Computed values

4H-SiC, doped with 10^18 cm⁻³ Al, grown at 1900 °C with anion share 0.8 by r2SCAN (remark: in holes, at the solubility limit) → log10 of the doping limit per cm³ 20.34
Al4As3P [P-43m] by GFN1-xTB (tight binding) → volume 22 Å³/atom
GaOs3U2 [P63/mmc] by r²SCAN → magnetic moment 0.4 μB/atom
BaSbO3 [Fm-3m] by r2SCAN+rVV10 → computed band gap 0.9 eV [measured: smallest direct gap = 2.54 eV (breathing-distorted cubic perovskite, powder, 300 K, diffuse reflectance spectroscopy)]